With HSE06, we obtain for Sb2SeTe2 in Pnma a calculated max. energy gap near EF of 0.755 eV and a calculated occupied-unoccupied gap of 0.755 eV. In the lab, Sb2SeTe2 (alloy, R-3m) shows a band gap of 0.24 eV (300 K, infrared transmission).

Calculations on tetragonal ordered Cs1.5Rb0.5S in P-4m2, no. 115 with HSE06 yield a calculated max. energy gap near EF of 2.773 eV and a calculated occupied-unoccupied gap of 2.773 eV.

With HSE06, we obtain for S substituting for N (site 1 of 6) in Y2Sc3AlN6 in Pm (1 in 12) a calculated max. energy gap near EF of 1.198 eV and a calculated occupied-unoccupied gap of 0.000 eV.

Calculations on triclinic Zn4AuP7 in P1, no. 1 (close pair) with HSE06 yield a calculated max. energy gap near EF of 0.911 eV and a calculated occupied-unoccupied gap of 0.911 eV.

Calculations on a neutral thallium vacancy defect (site 2 of 2) in orthorhombic NaTl3Br4 in Cmmm, no. 65 (32-atom cell) with r²SCAN yield a calculated max. energy gap near EF of 2.627 eV and a calculated occupied-unoccupied gap of 0.000 eV.

With HSE03, we obtain for a ruthenium-on-lithium substitution in rhombohedral LiLa2FeO6 in R-3, no. 148 (1 in 4) (remark: not the ground state; doubtful) a calculated max. energy gap near EF of 1.878 eV.

With r²SCAN, we obtain for monoclinic NaZr2TiF11 in C2/m, no. 12 a calculated max. energy gap near EF of 6.232 eV and a calculated occupied-unoccupied gap of 0.438 eV.

Calculations on tetragonal BeCdHg6Se8 in P-42m, no. 111 with HSE06 yield a calculated max. energy gap near EF of 0.535 eV and a calculated occupied-unoccupied gap of 0.535 eV.